Simulation summary

crystal  symmetry  case  functional  result  lab value
hexagonal BiSeBr  No. 186  -  LDA (VWN)  calculated minimum direct band gap 1.316 eV  BiSeBr (Pnma): smallest direct gap 1.54 eV (film, room-temperature photoluminescence peak)
orthorhombic C2H6Se2  No. 19  -  HSE06+D3(BJ)  calculated minimum direct band gap 4.567 eV; harmonic mean of the directional hole effective masses 2.806 mₑ  -
monoclinic Ga2AlSbTe3  No. 8  -  HSE06 hybrid DFT  calculated minimum direct band gap 0.813 eV; harmonic mean of the directional hole effective masses 0.572 mₑ  -
trigonal Ge6SSe4Te  No. 156  -  sX-LDA  calculated minimum direct band gap 0.748 eV  -
monoclinic BaSrTiS4  No. 11  -  DSH  calculated minimum direct band gap 3.980 eV  -
Li7TaO6  R3  +3% shear strain between [11-20] and [1-100]  HSE06 hybrid DFT  calculated minimum direct band gap 6.356 eV; harmonic mean of the directional hole effective masses 1.152 mₑ; E(ε) − E(0) 1.435 meV/atom; shear stress 1.641 GPa  -
orthorhombic Ca2GeP2  No. 36  -  r2SCAN meta-GGA  calculated minimum direct band gap 0.870 eV  -
ScCu2GaO4  P-3m1  -  HSE06 hybrid DFT  calculated minimum direct band gap 3.620 eV  -
tetragonal LiCuSO4  No. 82  -  B1WC  calculated minimum direct band gap 3.820 eV  -
monoclinic Cd3O2S  No. 9  (010) face, 17.0 Å thick film  AM05  calculated minimum direct band gap 0.558 eV  -
monoclinic ordered In0.4Al0.6N  No. 12  +1% isotropic strain within the (001) plane  GW (G0W0 from r2SCAN)  calculated minimum direct band gap 3.277 eV  -
triclinic Mg4Zn3HgAs4  No. 1  -  HSE06 hybrid DFT  calculated minimum direct band gap 0.872 eV; harmonic mean of the directional hole effective masses 0.172 mₑ  -
triclinic C12H10Cl2HgN2O4  No. 2  -  HSE06+D3(BJ)  calculated minimum direct band gap 3.556 eV  -
tetragonal ordered SrSe0.5Te0.5  No. 123  -  N12  calculated minimum direct band gap 1.807 eV  -